Calculated properties

We ran r2SCAN on ScGa2Al in P4/mmm (remark: metallic, and in good metals electrons carry most of the heat) and found that its bulk over shear modulus is 1.51, its longitudinal sound speed is 5.61 km/s, its transverse sound speed is 3.33 km/s, its mean sound speed is 3.68 km/s, its Debye temperature is 428 K and its minimum lattice thermal conductivity is 1.0 W/(m K).

We ran r2SCAN on Au<sub>4</sub>MgSc<sub>2</sub>Sr in R-3m and found that its permittivity at 633 nm (ε1) is -8.7 and its permittivity at 633 nm (ε2) is 10.

When neutral N<sub>i</sub> in Ga<sub>5</sub>In<sub>3</sub>N<sub>8</sub> in Pm (32-atom simulation cell) is calculated with r2SCAN+D3(BJ)-ATM (remark: doubtful), the calculated widest gap near the Fermi level is 0.438 eV.

We ran r2SCAN+SOC on electrons in As<sub>2</sub>S<sub>5</sub> in C2/c and found that its Seebeck coefficient at 600 K (doping 1e+18 per cm³) is -714 μV/K, its Seebeck coefficient at 600 K (doping 1e+19 per cm³) is -516 μV/K, its Seebeck coefficient at 600 K (doping 1e+20 per cm³) is -317 μV/K and its Seebeck coefficient at 600 K (doping 1e+21 per cm³) is -115 μV/K.

When WSi in P213 is calculated with LDA, the density of states within about 0.2 eV of the Fermi level is 0.573 states/eV per atom.

We ran PBEsol on EuPtAgGe2 in I-4m2 (remark: not the ground state) and found that its lowest optical phonon at the zone centre (negative if imaginary) is 41.64 cm⁻¹.

We ran r2SCAN+rVV10 on La2BiN in P4/nmm and found that its quadrupole coupling size (N) is 0.680 MHz and its highest NQR line (N) is 0.510 MHz.

When t-AlF<sub>3</sub> is calculated with r2SCAN, the distance to the next valence band is 0.03 eV.

When antiperovskite InPr3N is calculated with r2SCAN+rVV10, the interband ε2 (0.5 eV) is 0.05, the interband ε2 (0.75 eV) is 1.6, the interband ε2 (1 eV) is 12, the interband ε2 (1.25 eV) is 19, the interband ε2 (1.5 eV) is 20 and the interband ε2 (2 eV) is 31.

We ran r2SCAN on Bi<sub>2</sub>Pd<sub>9</sub>Mn in P4/mmm and found that its volume is 16 Å³/atom.

We ran r2SCAN on Ti<sub>3</sub>PbO<sub>7</sub> in P2<sub>1</sub>/m and found that its energy above hull is 0.0 meV/atom, its cohesive energy is 6.32 eV/atom, its density is 5.74 g/cm³ and its formation energy with spin-orbit coupling is -2.949 eV/atom. In experiments on Ti3PbO7 (P21/m), the density is 5790 kg/m³, or 5.79 g/cm³ (monoclinic).

We ran PBEsol on Zn<sub>5</sub>Fe<sub>4</sub> in I4/mmm and found that its electron phonon coupling lambda (carriers by spin, minority) is 0.30 and its transport electron phonon coupling (carriers by spin, minority) is 0.29.

We ran r2SCAN with spin-orbit coupling on PbVO<sub>5</sub>SeF in Pbca (at the r2SCAN geometry) and found that its calculated band gap is 3.0 eV. In experiments on PbVO5SeF (orthorhombic), the band gap is 2.69 eV.

When Os<sub>4</sub>Sc<sub>3</sub>Pa in Im-3m is calculated with r2SCAN, the density is 13.41 g/cm³, the energy above competing phases is -15 meV/atom, the cohesive energy is 6.88 eV/atom and the states at Fermi level is 0.42 per eV per atom.

We ran r2SCAN+rVV10 on La<sub>3</sub>TaO<sub>7</sub>(110)/YSF(0001) and found that its work of separation is 2.28 J/m², its shortest distance across is 2.10 Å and its interface dipole is -2.99 eV.

When Tl2Hg3S4 in C2/c is calculated with HSE06, corrected for spin-orbit coupling, the calculated band gap is 2.5 eV. When Tl2Hg3S4 (C2/c) is measured, the optical gap is 2.05 eV (at an unstated temperature).

When amorphous Ge38S38Te24 is calculated with r2SCAN+rVV10 (remark: a learned potential made the glass), the harmonic heat capacity (100 K) is 0.220 J/(g K), the harmonic heat capacity (150 K) is 0.271 J/(g K), the harmonic heat capacity (200 K) is 0.300 J/(g K), the harmonic heat capacity (250 K) is 0.316 J/(g K), the harmonic heat capacity (300 K) is 0.327 J/(g K) and the harmonic heat capacity (400 K) is 0.338 J/(g K).

When cinnabar-type CdTe in P3121 (+0.5% uniaxial strain along [1-100]) is calculated with HSE06 (remark: without LO-TO splitting), the highest zone-center phonon is 161 cm-1. Measurements on unstrained CdTe (F-43m) find a highest zone-centre phonon of 141 cm⁻¹ (Raman scattering).

When TiTe<sub>2</sub>(0001)/Hf<sub>2</sub>Te(100) is calculated with r2SCAN+rVV10, the work of separation is 0.98 J/m², the shortest distance across is 2.95 Å and the contact potential is 0.92 eV.

We ran LDA on Al<sub>3</sub>InN<sub>3</sub>As in R3m (+1.5% biaxial strain parallel to (0001)) and found that its volume is 14 Å³/atom.

We ran r2SCAN+rVV10 with HSE06 band edges on N<sub>S</sub> in HgLiCsS<sub>2</sub> in Cmme and found that its unpaired electrons (charge +2) is 1, its unpaired electrons (charge +1) is 0.00, its unpaired electrons (charge 0) is 1 and its unpaired electrons (charge -1) is 0.00.

We ran r2SCAN on CoZr<sub>4</sub>C<sub>2</sub> in Cmcm and found that its bulk modulus is 160 GPa.

We ran r2SCAN on Ti<sub>4</sub>MnSe<sub>8</sub> in F-43m and found that its electrons per atom (filled shells, Mn 3d) is 5.3, its band centre from the Fermi level (filled shells, Mn 3d) is -3.58 eV, its electrons per atom (filled shells, Ti 3d) is 2.6, its band centre from the Fermi level (filled shells, Ti 3d) is -2.85 eV, its electrons per atom (filled shells, Se 4p) is 4.6 and its band centre from the Fermi level (filled shells, Se 4p) is -3.34 eV.

We ran revPBE+D3 on rock-salt KI and found that its bulk modulus is 12 GPa. As measured, it has a bulk modulus of 12.15 GPa (295 K, adiabatic).

We ran r2SCAN on Y<sub>2</sub>CTe in P6<sub>3</sub>/mmc and found that its free path beyond which half of the heat is carried at 300 K by the Boltzmann equation in r2SCAN is 16.3 nm and its share of the heat-carrying phonons' scattering that is by four-phonon collisions at 300 K by the Boltzmann equation in r2SCAN is 7.0 %.

We ran r2SCAN on Li4TcH6 in C2/c and found that its effective density of valence states at 300 K is 4.6e+20 per cm³, its distance to the next valence band of its spin is 0.00 eV and its distance to the valence top of the other spin is 0.45 eV.

We ran r2SCAN+rVV10 on Sr<sub>3</sub>P<sub>2</sub> in Ia-3 (calculated at 600 K) and found that its frequency below which heat is carried in 100 nm grains (50%) is 39 cm-1 and its frequency below which heat is carried in 100 nm grains (90%) is 84 cm-1.

We ran PBEsol+DMFT on Pt substituting for Co (3-fold site) in Co2AgAl4 in R3m (1 in 8) and found that its largest lasting moment of a d shell in the paramagnet is 0.521 μB and its largest instantaneous moment of a d shell is 1.485 μB.

When Au<sub>2</sub>CaSi<sub>2</sub> in I4/mmm is calculated with PBEsol+SOC, the electron phonon coupling lambda is 0.38, the three lowest branches share of lambda is 34 %, the superconducting temperature is 0.14 K, the superconducting temperature anisotropic is 0.20 K, the superconducting temperature by McMillan's formula is 0.18 K and the superconducting temperature by Allen and Dynes formula is 0.18 K.

When TiLi<sub>5</sub>P<sub>3</sub> in C2/c is calculated with r2SCAN+SOC, the valence spin splitting is 0.00 meV, the valence spin splitting coefficient α is 0.00 eV Å, the conduction spin splitting is 0.00 meV and the conduction spin splitting coefficient α is 0.00 eV Å.

We ran r2SCAN on GaV<sub>6</sub>Si in Amm2 and found that its mean Bader charge (V) is 0.41 e, its mean Bader charge (Ga) is -1.07 e and its mean Bader charge (Si) is -1.42 e.

When a (10-10) slab of AgAu in P-3m1 (film thickness 9.9 Å) is calculated with LDA (VWN) (remark: doubtful: it includes the strain energy of another functional's geometry), the surface energy is 1.2 J/m2.